formula, space group, system, expt., theory, remark, result
LiLuZnAs2, P3m1, -, -, r2SCAN+rVV10, -, formation energy -1.01 eV per atom
CaY2Te3, "Immm, orthorhombic", -, -, GGA-PBEsol, -, formation energy -1.46 eV per atom
MnOsO4, P21/c, -, -, r2SCAN+U, -, density 7.98 g/cm³; states at Fermi level 0.238 per eV per atom
Al2PN, R3m, -, -, PET-OMAD-S (machine-learned potential), without LO-TO splitting, highest zone-center phonon 703 cm⁻¹
(HF)4(NF3), "P1, triclinic", -, -, the Bethe-Salpeter equation for an X-ray absorption spectrum (on r2SCAN's bands), -, cross-section at the first peak of the N K edge by the Bethe-Salpeter equation 25.602 Mb
BaSr6Pd, "I4/m, tetragonal", -, -, r²SCAN, -, magnetic moment 0.00 μB per atom
ScIrAl, "P-62m, hexagonal", -, -, r²SCAN, -, density 8.56 g/cm³; cohesive energy 5.92 eV/atom; states at Fermi level 0.65 per eV per atom
Hg4ZrCl5, Cmmm, -, -, r2SCAN+D4, -, magnetic moment 0.00 μB per atom
CaAuI, "P4/nmm, tetragonal", -, -, optB86b-vdW, -, volume 27.8 Å³ per atom
B2 TaRu, "Pm-3m, cubic", -, volume 16.19 Å³/atom (diffraction), r²SCAN, -, volume 15.8 Å³ per atom
3C-SiC, "F-43m, cubic", "ε_biax = +4.5% in the (110) plane, all other strains zero", "unstrained SiC (3C, F-43m): smallest direct gap 5.8 eV (X5v-X1c critical point transition, assigned with band calculation, reflectivity)", GLLB-SC, -, calculated smallest direct gap 4.957 eV
LiAgO2, "Pnma, orthorhombic", -, -, r2SCAN+rVV10, -, calculated least direct gap 0.96 eV